LDA gives V$_{2}$PtS$_{2}$Se$_{4}$ (P3m1) a total magnetic moment per atom of 0.22 μB/atom.
r²SCAN predicts that MnAu12In3 (P4/mmm) has a total magnetic moment per atom of 0.00 μB/atom.
r²SCAN gives AgPt$_{2}$S$_{3}$ (R$\bar{3}$m) a total magnetic moment per atom of 0.00 μB/atom.
r²SCAN gives Ba5Ca3 (P4/mmm) a total magnetic moment per atom of 0.04 μB/atom.
r2SCAN+U gives Ca$_{2}$MnTiO$_{6}$ (P2$_{1}$/c) a total magnetic moment per atom of 0.00 μB/atom.
r2SCAN+rVV10 gives TaNiCo$_{4}$ (F$\bar{4}$3m) a total magnetic moment per atom of 1.03 μB/atom.
HSE06 gives AlTeI (P2$_{1}$/c) a total magnetic moment per atom of 0.00 μB/atom.
HSE06 gives In$_{2}$Ga$_{3}$P$_{3}$Te$_{3}$ (Cm) a total magnetic moment per atom of 0.00 μB/atom.
r²SCAN predicts that Ti$_{2}$VCo$_{3}$ (P4/mmm) has a total magnetic moment per atom of 0.65 μB/atom.
r²SCAN predicts that BaGdZn$_{3}$GaO$_{7}$ (P6$_{3}$mc) has a total magnetic moment per atom of 0.54 μB/atom.
r²SCAN gives TiGe$_{3}$N$_{5}$ (P6$_{3}$/mmc) a total magnetic moment per atom of 0.00 μB/atom.
PBEsol+SOC gives Hf2MnCo3 (R-3m) (-1.5% biaxial strain in the (0001) plane) a total magnetic moment per atom of 0.37 μB/atom.
r²SCAN predicts that CrRu$_{2}$Zn$_{2}$ (I4/mmm) has a total magnetic moment per atom of 0.20 μB/atom.
r²SCAN predicts that IrSb$_{2}$ (P2$_{1}$/c) has a total magnetic moment per atom of 0.00 μB/atom.
OFR2 gives PuSb (P4/mmm) a total magnetic moment per atom of 2.88 μB/atom. As measured, PuSb (Fm-3m) has a saturation moment per atom of 0.34 μB (single crystal, 5 K, SQUID magnetization).
r²SCAN predicts that MgAl$_{2}$GeN$_{4}$ (I$\bar{4}$2m) has a total magnetic moment per atom of 0.00 μB/atom.